Simulation summary

Q: What does r²SCAN give for rhombohedral Sr6P3N (R-3c)?
A: The shear modulus is 25 GPa and the Young's modulus is 61 GPa.

Q: What does HSE06 give for an O-for-N substitution in orthorhombic Sr7GeN6 (Pbcn) (Wyckoff 8d, x = 0.17, y = 0.09, z = 1.0)?
A: The transition level above valence band (+1/0) is 2.14 eV and the transition level below conduction band (+1/0) is 0.01 eV.

Q: What does r2SCAN+rVV10 give for C6H8ClNO3 (P21/c)?
A: The mean Bader basin volume (C) is 9.5 Å³, the mean Bader basin volume (H) is 4.0 Å³, the mean Bader basin volume (O) is 18.0 Å³, the mean Bader basin volume (N) is 12.8 Å³ and the mean Bader basin volume (Cl) is 34.1 Å³.

Task: estimate the r2SCAN+rVV10 result for hexagonal YGa2(11-20) deposited on hexagonal PbI2(0001) [4H polytype].
Answer: shortest distance across 3.29 Å and interface dipole 0.361 eV

Q: What does r²SCAN give for hexagonal YSeF (P-6m2)?
A: The energy above hull is 25 meV/atom, the cohesive energy is 5.70 eV/atom and the density is 5.66 g/cm³.

Q: What does r²SCAN give for rhombohedral PtAl (R-3m)?
A: The density of states within about 0.2 eV of the Fermi level is 0.250 states/eV per atom, the mean Fermi velocity is 10.52 10⁵ m/s, the shear modulus (Hill average) is 62.52 GPa, the Young's modulus (Hill average) is 169.2 GPa, the elastic constant C11 is 240.8 GPa and the elastic constant C12 is 160.1 GPa.

Task: estimate the r²SCAN result for orthorhombic La3Rh4Ge4 (Immm).
Answer: permittivity at 633 nm (ε1) 0.05 and permittivity at 633 nm (ε2) 13

Task: estimate the r²SCAN result for monoclinic Sr2AgAu3 (Cm).
Answer: nearest neighbours (Ag–Au) 2.76 Å, nearest neighbours (Au–Au) 2.80 Å, nearest neighbours (Sr–Ag) 3.27 Å and nearest neighbours (Sr–Au) 3.27 Å

Task: estimate the r²SCAN result for orthorhombic BaGa2Sn4 (Cmmm).
Answer: unscreened plasma energy of free electrons 6.07 eV, least unscreened plasma energy over polarisations 3.74 eV, lowest plasmon 11.97 eV, plasmonic quality −ε1/ε2 at 633 nm 0.68, sunlight absorbed by an opaque piece 26 % and daylight through a 10 nm film 21 %

Task: estimate the r²SCAN result for hexagonal YNiAs (P63/mmc).
Answer: lowest optical phonon at the zone centre (negative if imaginary) 79.75 cm⁻¹

When Y2Ti2O7 (Fd-3m) is measured, the bulk modulus is 204 GPa (high-pressure X-ray diffraction).
Task: estimate the r²SCAN result for pyrochlore Y2Ti2O7 (Fd-3m).
Answer: bulk modulus 204 GPa

Task: estimate the PBEsol result for Fe2CoGe (F-43m).
Answer: electron phonon coupling lambda (carriers by spin, minority) 0.11 and transport electron phonon coupling (carriers by spin, minority) 0.11

Q: What does Boltzmann equation in PET-MAD, on a structure that the potential relaxed and DFT didn't give for LiIrGe (I4mm) (temperature: 300)?
A: The mean lattice thermal conductivity at 300 K by the Boltzmann equation in a learned potential is 5.81 W/(m K), the lattice thermal conductivity in its best direction at 300 K by the Boltzmann equation in a learned potential is 5.88 W/(m K), the lattice thermal conductivity in its worst direction at 300 K by the Boltzmann equation in a learned potential is 5.67 W/(m K), the ratio of the best direction's lattice thermal conductivity to the worst's at 300 K by the Boltzmann equation in a learned potential is 1.04, the mean lattice thermal conductivity with one isotope of each element at 300 K by the Boltzmann equation in a learned potential is 6.03 W/(m K) and the mean width of the phonons, as a share of their frequency, at 300 K by the Boltzmann equation in a learned potential is 1.07 %.

Q: What does r²SCAN give for tetragonal YPd2B2C (I4/mmm)?
A: The spin polarisation of the current, negative for the minority spin is 0.00 %, the lowest plasma frequency of any direction is 4.89 eV, the highest plasma frequency of any direction is 5.11 eV, the resistivity times mean free path is 11.1 10⁻¹⁶ Ω m², the resistivity times mean free path, along the best axis is 10.8 10⁻¹⁶ Ω m² and the resistivity times mean free path, along the worst axis is 11.2 10⁻¹⁶ Ω m².

Q: What does r²SCAN give for the (10-10) face of hexagonal V2N (outermost layer V2N, subsurface V2N)?
A: The mean surface energy is 3.11 J/m² and the mean tensile surface stress averaged over directions is 0.0 N/m.

Task: estimate the r²SCAN result for trigonal Pd2Ga3 (P-3m1).
Answer: resistivity at 300 K 18.0 μΩ cm

In experiments on unstrained Nb3In (Pm-3n), the volume is 18.64 Å³/atom (diffraction).
Task: estimate the PET-OMAD-S (machine-learned potential) result for cubic Nb3In (Pm-3n) (+1% equibiaxial strain in (110)).
Answer: volume 18.3 Å³/atom

As measured, SrMoO4 (scheelite, I41/a) has a refractive index of 1.94 (single crystal).
Task: estimate the HSE06 result for orthorhombic SrMoO4 (Cmcm).
Answer: electronic permittivity 2.98, refractive index 1.73, birefringence 0.074, reflectance below the gap 0.071 and electronic polarisability 9.44 Å³ per formula unit

Experimentally, BaTa2O6 (orthorhombic) has a band gap of 4.1 eV.
Q: What does HSEsol give for trigonal BaTa2O6 (P-31m)?
A: The theoretical band gap is 5.95 eV.

Q: What does PBE0 give for the Lu-Y pair (Lu_Hf–Y_Hf) in monoclinic HfO2?
A: The transition level above valence band (0/-2) is 1.50 eV.

Task: estimate the optB86b-vdW result for triclinic C10H12As2 (P-1) (remark: doubtful).
Answer: electron effective mass 3.24 m_e

Task: estimate the r2SCAN+rVV10 result for monoclinic C9H13NO4 (P21).
Answer: electron effective mass 6.80 m_e

Task: estimate the v2-sregTM result for trigonal NbMo2CrN4 (P3m1).
Answer: density of states within about 0.2 eV of the Fermi level 0.549 states/eV per atom

Q: What does r2SCAN with spin–orbit coupling give for CrFe2PtN (P4/mmm)?
A: The orbital moments (spins along a, Pt) is 0.090 μB and the orbital moments (spins along a, N) is 0.001 μB.

In experiments on HfC (Fm-3m), the density is 12.65 g/cm³ (ceramic).
Q: What does HSE06 give for NaCl-type HfC?
A: The density is 12.66 g/cm³ and the energy above competing phases is -62 meV/atom.

Q: What does r2SCAN+rVV10 give for BaZn2SnBi (P4/nmm)?
A: The theoretical band gap is 0.00 eV.

Q: What does r²SCAN give for RhGa2Sn (Cmcm)?
A: The width of hyperbolic range is 0.00 eV and the mean interband ε2 from 800 to 2500 nm is 39.

Task: estimate the HSE06 result for orthorhombic YNiAg (Cmcm) (using the YPtAg cell parameters).
Answer: density of states within about 0.2 eV of the Fermi level 0.500 states/eV per atom

Q: What does r2SCAN+rVV10 give for monoclinic PaSe2I2 (C2/m)?
A: The nearest neighbours (Se–Se) is 2.35 Å, the nearest neighbours (Pa–Se) is 2.90 Å and the nearest neighbours (Pa–I) is 3.13 Å.

Q: What does r²SCAN give for Hf2CSe MAX phase (remark: metallic, and in good metals electrons carry most of the heat)?
A: The electronic thermal conductivity by Wiedemann Franz at 300 K is 47 W/(m K), the bulk over shear modulus is 1.40, the longitudinal sound speed is 5.30 km/s, the transverse sound speed is 3.20 km/s, the mean sound speed is 3.54 km/s, the Debye temperature is 420 K and the minimum lattice thermal conductivity is 1.0 W/(m K).

Q: What does r2SCAN with spin–orbit coupling give for Ba3Te2Se (Immm)?
A: The undoped conductivity over relaxation time (a, 900 K) is 0.00015 ×10¹⁸ per Ω m s, the undoped conductivity over relaxation time (b, 900 K) is 0.00016 ×10¹⁸ per Ω m s and the undoped conductivity over relaxation time (c, 900 K) is 0.00012 ×10¹⁸ per Ω m s.

Q: What does HSE06 with spin–orbit coupling give for monoclinic ordered Mg0.5Hg0.5Se (Cm)?
A: The undoped Seebeck coefficient (900 K) is -595 μV/K.